Calculated properties

Bi3FeO7 [P2_1, No. 4] / DFT-HSE06 / calculated energy gap: 1.45 eV
Ag2HgSnS2Se2 [Fmm2, No. 42], biaxially strained by -1.2% in the (001) plane / PBEsol0 / calculated energy gap: 1.12 eV
Cs2USCl5 [I4mm, No. 107] / DFT-HSE06 / calculated energy gap: 3.05 eV
Cu2HgSnS4 [C2] / DFT-HSE06 / calculated energy gap: 0.72 eV; vs expt.: Cu2HgSnS4 (I-42m): optical gap 0.9 eV (at an unstated temperature)
double perovskite Ba2MgWO6 [Fm-3m], on the r2SCAN structure / DD-RSH-CAM with spin-orbit coupling / calculated energy gap: 5.51 eV
TaNbIr4Al6 [I4/mmm, No. 139] / DFT-HSE06 / calculated energy gap: 0.00 eV
Mo2RhCo [Pmmm], +2.4% uniaxial strain along [001] / DFT-PBEsol / calculated energy gap: 0.00 eV
ordered Ta0.5Nb0.5Ru [Imma, No. 74] / TM / calculated energy gap: 0.00 eV
Ti6CBr12 [P-1, No. 2] / r2SCAN+U+rVV10 / calculated energy gap: 1.17 eV
Y6RuSe5 [C2/m, No. 12] / DFT-HSE06 / calculated energy gap: 0.00 eV
Cu2MgSnTe4 [I-42m, No. 121] / DFT-HSE06 / calculated energy gap: 0.83 eV
KTl2SbF6 [P2_1/c, No. 14] / DFT-r2SCAN / calculated energy gap: 3.46 eV
ordered PbGe0.25Sn0.75 [Amm2, No. 38], biaxially strained by -2.4% in the (010) plane, cell otherwise fixed / DFT (LDA) / calculated energy gap: 0.00 eV
ScRh2Si2 [I4/mmm, No. 139] / DFT-HSE06 / calculated energy gap: 0.00 eV
LiN3 [C2/m, No. 12] / DFT-HSE06 / calculated energy gap: 5.02 eV
CaGaSbO5 [C2/c, No. 15] / DFT-r2SCAN / calculated energy gap: 3.25 eV